Crystal & Space group & experiment & Method & Remark & Result \\
\hline
cubic intermetallic Li$_{2}$AuGa & F$\bar{4}$3m, no. 216 & volume = 14.81 Å³/atom (diffraction) & PBEsol & - & volume 14.5 Å³/atom \\
tetragonal rubidium copper indium bromide Rb$_{2}$CuInBr$_{6}$ & I4/m, no. 87 & - & r2SCAN+rVV10 & - & density 4.64 g/cm³; cohesive energy 3.02 eV/atom \\
orthorhombic cesium platinum germanide Cs$_{2}$PtGe & Cmcm, no. 63 & - & r2SCAN+rVV10 & - & density 4.53 g/cm³; cohesive energy 3.26 eV/atom; states at Fermi level 0.56 per eV per atom \\
brown phase BaCuNd$_{2}$O$_{5}$ & - & - & HSE06 & 4f levels left out & calculated band gap 3.59 eV \\